DFT results

olivine-type LiMgPO4, conduction electrons by r²SCAN+SOC → highest power factor over relaxation time (300 K) 3.0 ×10¹⁰ W/(m K² s), highest power factor over relaxation time (600 K) 8.3 ×10¹⁰ W/(m K² s), highest power factor over relaxation time (900 K) 15 ×10¹⁰ W/(m K² s)
I41/amd Mo2N(001) on Fm-3m Rh2P(100) by r²SCAN+rVV10 → work of separation 4.07 J/m², shortest distance across 2.14 Å, contact potential -0.92 eV
Pd3Te8 (R-3, No. 148), tin-on-palladium substitution (Sn_Pd), site fraction 1/9 by HSE06 hybrid DFT → density of states within about 0.4 eV of the Fermi level 0.439 states/eV per atom
stannite-type Ag2ZnSnS4, zinc-on-tin antisite (Zn_Sn) by HSE06 hybrid DFT (remark: further charges may be stable) → transition level above valence band (0/-1) 0.25 eV, transition level below conduction band (0/-1) 1.09 eV, transition level above valence band (-1/-2) 0.75 eV, transition level below conduction band (-1/-2) 0.59 eV
FePd6Au3 (P21/m, No. 11) by r2SCAN meta-GGA → states at the Fermi level per eV per atom of its element (Fe 3d) 0.59, states at the Fermi level per eV per atom of its element (Pd 4d) 0.52, states at the Fermi level per eV per atom of its element (Au 5d) 0.17
Li6Ni2CuN3 (P-3m1, No. 164) by r2SCAN meta-GGA → density 3.44 g/cm³, energy above competing phases 13 meV/atom, cohesive energy 3.47 eV/atom, states at Fermi level 0.06 per eV per atom
Bi3InSe6(010) slab (P21/m, No. 11), 4.1 Å thick film by HSE06 hybrid DFT → computed band gap 1.90 eV; vs expt.: Bi1.5In0.5Se3 (alloy, R-3m): band gap 0.6 eV (film, optical)
Ca5P8 (C2/m), O on P's site, site 4i at 0.28 0 0.74 by HSE06 hybrid DFT → transition level above valence band (+1/-1) 1.43 eV, transition level below conduction band (+1/-1) 0.45 eV
Sr3YCoO6 (R-3c, No. 167), 300 K by r²SCAN+U → frequency below which heat is carried (50%) 74 cm-1, frequency below which heat is carried (90%) 198 cm-1
NbRhGe (F-43m, No. 216), holes by HSE06+SOC → highest power factor over relaxation time (300 K) 44 ×10¹⁰ W/(m K² s), highest power factor over relaxation time (600 K) 130 ×10¹⁰ W/(m K² s), highest power factor over relaxation time (900 K) 190 ×10¹⁰ W/(m K² s)
K2AuSbCl6 (P1, No. 1) by r²SCAN+rVV10 shifted to the HSE06 gap → onset of direct absorption at 1 per μm 3.95 eV, computed onset above band gap 0.15 eV, onset of direct absorption at 10 per μm 4.10 eV, direct absorption at 589 nm 0.00 per μm, efficiency of an ideal solar cell 0.5 μm thick by direct absorption 0.0 %
Ti2CuIn (P4/mmm, No. 123) by r2SCAN meta-GGA → interband ε2 (0.5 eV) 27, interband ε2 (0.75 eV) 30, interband ε2 (1 eV) 39, interband ε2 (1.25 eV) 26, interband ε2 (1.5 eV) 19, interband ε2 (2 eV) 20